DFT results

formula, space group, theory, result, experiment
monoclinic B6Sb5As, Cm, PBEsol, "hardness (Vickers, empirical estimate) 13.71 GPa; aggregate compressional wave velocity VP 6.196 km/s; polycrystalline transverse sound velocity 3.879 km/s; Debye temperature (elastic) 493.1 K", -
chalcopyrite zinc tin arsenide, I-42d, optB88-vdW, cell volume per atom 26.8 Å³/atom, volume = 25.04 Å³/atom (diffraction)
CsCl-type RhBe, -, PBE, mass density 8.65 g/cm3; decomposition energy ΔEd (compound minus competing phases) -220 meV per atom; cohesive energy 5.33 eV per atom; N(EF) 0.70 per eV per atom, density = 9.036 g/cm³ (X-ray density)
LiMgAs, F-43m, PBEsol, directional harmonic mean hole mass ⟨1/mh*⟩⁻¹ 0.275 mₑ, -
NbP5O15, P1, r2SCAN, high-frequency dielectric constant 2.87; frequency of the lowest-lying optical mode 58 1/cm; highest zone-centre phonon wavenumber with the longitudinal-optical (LO) correction 1378 1/cm; dielectric factor 1/ε∞ − 1/ε0 in the Fröhlich coupling 0.228, -
orthorhombic LuY4In3, Cmcm, r2SCAN, magnetic moment per atom 0.00 Bohr magnetons per atom, -
tetragonal LiCu2P2, I4/mmm, r2SCAN, lattice constant a 3.859 Å; lattice parameter c 9.482 Å; mass density 4.609 g/cm3; mean NN distance 2.373 Å, "a = 3.887, c = 9.55 Å (diffraction)"
cubic Li3Sb (lithium antimonide), Fm-3m, PBEsol, cell volume per atom 17.1 Å³/atom, volume = 17.75 Å³/atom (diffraction)